With r2SCAN, we obtain for CsRbZnF<sub>5</sub> [Pmmm, #47] an energy above hull of 0.0 meV/atom, a cohesive energy of 3.46 eV/atom and a density of 3.98 g/cm³.
With r2SCAN with HSE06 band edges, we obtain for interstitial Sc in B-type Sc2O3 [C2/m] a zero phonon line (hole capture at charge +2) of 3.80 eV, a relaxation energy (hole capture at charge +2) of 0.78 eV, a mean phonon energy (hole capture at charge +2) of 74 meV, a lower bound on the Huang Rhys factor (hole capture at charge +2) of 10.6 and an emission peak if radiative (hole capture at charge +2) of 3.02 eV.
With r2SCAN+rVV10, we obtain for ZrVTe4 [C2/m] a band centre from the Fermi level (filled shells, Te 5p) of -2.58 eV.
With r2SCAN+rVV10, we obtain for Rb<sub>2</sub>KAsBr<sub>6</sub> [Fm-3m, #225] a highest NQR line (Br) of 101 MHz.
With r2SCAN+U, we obtain for MgFeAlO<sub>4</sub> [P4<sub>1</sub>22, #91] (at 300 K) a lattice thermal conductivity of 21 W/(m K), an isotopically pure lattice thermal conductivity of 21 W/(m K), a lattice thermal conductivity in 100 nm grains of 8.9 W/(m K), a lattice thermal diffusivity of 7.1 mm²/s, an isochoric heat capacity of 2.91 MJ/(m³ K) and a heat capacity weighted anharmonic linewidth percent of frequency of 1.1.
Calculations on RuAg [P3m1, #156] with PBEsol yield a formation energy of 0.3 eV/atom.
Calculations on Zr<sub>2</sub>TiAuO [P4/mmm, #123] with r2SCAN yield a theoretical band gap with spin-orbit coupling of 0.00 eV.
With r2SCAN+rVV10, we obtain for BC<sub>2</sub>N [P-6m2, #187] a shear modulus of 116 GPa and a Young's modulus of 279 GPa. Experimentally, BC2N (cubic (c-BC2N)) has a shear modulus of 238 GPa (polycrystal, nanostructure, nanocrystalline, Brillouin scattering).
With r2SCAN+rVV10, we obtain for ordered Ba<sub>0.5</sub>Sr<sub>0.5</sub>AgP [P-3m1, #164] (at 300 K) a lattice thermal conductivity of 3.9 W/(m K), an isotopically pure lattice thermal conductivity of 4.0 W/(m K), a lattice thermal conductivity in 100 nm grains of 2.9 W/(m K), a lattice thermal diffusivity of 2.4 mm²/s, an isochoric heat capacity of 1.63 MJ/(m³ K) and a heat capacity weighted anharmonic linewidth percent of frequency of 1.3.
Calculations on R-3 Ba2BiSbO6(10-14) on F-43m CdSe(110) with r2SCAN+rVV10 yield a work of separation of 0.839 J/m², a shortest distance across of 2.21 Å and an interface dipole of -1.26 eV.
With r2SCAN+rVV10, we obtain for Mn<sub>2</sub>TiSe<sub>6</sub> [C2/m, #12] a volume of 22 Å³/atom.
With r2SCAN+rVV10, we obtain for a hexagonal WN(10-12)/defect chalcopyrite ZnAl<sub>2</sub>Se<sub>4</sub>(100) stack (remark: this method failed a lab check: work of separation) a work of separation of 1.77 J/m².
With r2SCAN, we obtain for Mo2Ni8Pd [C2/m] a states at the Fermi level per eV per atom of its element (Mo 4d) of 0.96, a states at the Fermi level per eV per atom of its element (Ni 3d) of 1.02 and a states at the Fermi level per eV per atom of its element (Pd 4d) of 0.59.
With r2SCAN+rVV10, we obtain for Rb<sub>3</sub>Ac<sub>2</sub>PuSe<sub>6</sub> [C2/m, #12] a net magnetic moment of 0.4 μB/atom.
Calculations on Se [Cc, #9] with r2SCAN+rVV10 yield a shear modulus of 2.9 GPa, a Young's modulus of 7.7 GPa, a Poisson ratio of 0.34, a density of 3.78 g/cm³, a hydrostatic bulk modulus of 7.5 GPa and a universal anisotropy index of 6.1. When Se (amorphous) is measured, the Young's modulus is 10 GPa and the Poisson's ratio is 0.331 (298 K). When Se (hexagonal, P3121) is measured, the density is 4.8 g/cm³ (300 K) and the bulk modulus is 7.9 GPa (piston displacement). When Se (trigonal gray, P3121) is measured, the shear modulus is 6.6 GPa (polycrystal).
With HSE06, we obtain for Na<sub>6</sub>ZnCl<sub>8</sub> [Fm-3m, #225] a theoretical least direct gap of 5.89 eV and a theoretical band gap with spin-orbit coupling of 5.89 eV.
Calculations on KZnMnCl5 [C2/c] with r2SCAN+U+rVV10 shifted to the HSE06 gap yield an onset of direct absorption at 1 per μm of 5.41 eV, a theoretical onset above band gap of 0.36 eV, an onset of direct absorption at 10 per μm of 5.64 eV, a direct absorption at 589 nm of 0.00 per μm and an efficiency of an ideal solar cell 0.5 μm thick by direct absorption of 0.0 %.
With HSE06, we obtain for the Mg<sub>Ga</sub> defect in zinc-blende GaP a transition level above valence band (0/-1) of 0.06 eV and a transition level below conduction band (0/-1) of 2.21 eV. Measurements on GaP (F-43m) find a defect level above the valence band of 60 meV, or 0.06 eV (for Mg, acceptor, Ga site, low temperature) and a defect level above the valence band of 59.9 meV (for Mg, acceptor).
Calculations on holes in TlAs2O6 [P-31m] with HSE06+SOC yield a Seebeck coefficient at 600 K (doping 1e+18 per cm³) of 755 μV/K, a Seebeck coefficient at 600 K (doping 1e+19 per cm³) of 557 μV/K, a Seebeck coefficient at 600 K (doping 1e+20 per cm³) of 359 μV/K and a Seebeck coefficient at 600 K (doping 1e+21 per cm³) of 164 μV/K.
Calculations on cubic BaS(100) on top of tetragonal Zr<sub>3</sub>GeO<sub>8</sub>(001) with r2SCAN+rVV10 with HSE06 band edges yield a valence offset (film less substrate) of 2.58 eV and a conduction offset (film less substrate) of -0.07 eV.
Calculations on ordered LaAl<sub>0.75</sub>Ga<sub>0.25</sub>O<sub>3</sub> [P-1, #2] with PBEsol yield a static dielectric constant of 28.
Calculations on Zr<sub>6</sub>RuC [P-1, #2] with PBEsol yield a lowest optical phonon at the zone centre (negative if imaginary) of 76.18 cm⁻¹.
Calculations on CaPdCuGe<sub>2</sub> [I-4m2, #119] with r2SCAN yield a resistivity from phonons at 300 K (in the basal plane) of 23.41 μΩ cm, a resistivity from phonons at 300 K (along c) of 14.23 μΩ cm, an electron-phonon coupling constant λ of 0.539 and an electrons' mean free path at 300 K of 6.378 nm.
Calculations on ordered Sc<sub>2</sub>P<sub>0.5</sub>As<sub>0.5</sub>Bi [P2/m, #10] (-1% biaxial strain in the (010) plane) with PBEsol yield a theoretical band gap of 0.0 eV.
Calculations on LaPd<sub>2</sub>In<sub>2</sub> [P2<sub>1</sub>/m, #11] with r2SCAN yield a phonon-limited resistivity at 300 K of 49 μΩ cm.
Calculations on SrCrO<sub>4</sub> [Ia-3d, #230] with r2SCAN+rVV10 yield a net magnetic moment of 0.0 μB/atom.
Calculations on RaPdO<sub>2</sub> [Cmcm, #63] with r2SCAN yield a distance to the next valence band of 0.44 eV.
With r2SCAN, we obtain for NaAl(CO<sub>3</sub>)(OH)<sub>2</sub> [Imma, #74] a rms displacement along one axis at 298 K (Na) of 0.132 Å, a rms displacement along one axis at 298 K (Al) of 0.085 Å, a rms displacement along one axis at 298 K (H) of 0.146 Å, a rms displacement along one axis at 298 K (C) of 0.090 Å and a rms displacement along one axis at 298 K (O) of 0.102 Å.
With HSE06, we obtain for the N<sub>Ga</sub> defect in ordered Ga<sub>0.5</sub>Al<sub>0.5</sub>N [P3m1, #156] a transition level above valence band (+2/+1) of 0.84 eV, a transition level below conduction band (+2/+1) of 3.37 eV, a transition level above valence band (+1/0) of 1.99 eV and a transition level below conduction band (+1/0) of 2.22 eV.
With PBEsol, we obtain for Li<sub>2</sub>Au<sub>2</sub>SnSb [P-4m2, #115] (wavelength: 633, thickness: 10) a least plasma energy over polarisations of 4.86 eV, a ratio of the second-greatest to the greatest of the three principal plasma energies of 1, a reflectance at 633 nm of 81 %, a plasmonic quality −ε1/ε2 at 633 nm of 2.44, a lightness L* of 87 and a redness a* of -6.
With MS2, we obtain for YCu [Pm-3m] a formation energy of -0.2 eV/atom. When it is measured, the formation enthalpy is -39 kJ/mol.
Calculations on beta-Na<sub>2</sub>S<sub>2</sub> with r2SCAN yield an electron density of states mass of 0.57 m_e, an effective density of conduction states at 300 K of 1.1e+19 per cm³, a distance to the next conduction band of 1.24 eV, a hole mass of 2.2 m_e, a hole density of states mass of 4.5 m_e and an effective density of valence states at 300 K of 2.4e+20 per cm³.